Simulation summary

| crystal | symmetry | theory | spin magnetisation [T] | measured |
|---|---|---|---|---|
| TiVRhIn | F-43m, #216 | r2SCAN with spin–orbit coupling | 0.55 | - |
| MnTa2Se6 | C2/m, #12 | r2SCAN with spin–orbit coupling | 0.22 | - |
| Ni14IrPt | Amm2 | r2SCAN with spin–orbit coupling | 0.72 | - |
| MnTiF6·6H2O | R-3, #148 | r2SCAN with spin–orbit coupling | 0.22 | - |
| Ni2CrS4 | Imma, #74 | r2SCAN with spin–orbit coupling | 0.22 | - |
| CoNi4Rh4 | I4/mmm, #139 | r2SCAN with spin–orbit coupling | 0.91 | - |
| CuNiSe2 | Pc | r2SCAN with spin–orbit coupling | 0.11 | - |
| VF3 | P2_1/c, #14 | r2SCAN with spin–orbit coupling | 0.45 | - |
| KCrV2O7 | P2/c, #13 | r2SCAN with spin–orbit coupling | 0.26 | - |
| VFe3 | Fm-3m, #225 | r2SCAN with spin–orbit coupling | 1.32 | - |
| MnCo3 | Pmmn, #59 | r2SCAN with spin–orbit coupling | 2.24 | Co0.75Mn0.25 (alloy, Fm-3m): saturation moment per atom = 0.5 μB (magnetisation) |
| SrMg2MnN4 | Pmn2_1, #31 | r2SCAN with spin–orbit coupling | 0.11 | - |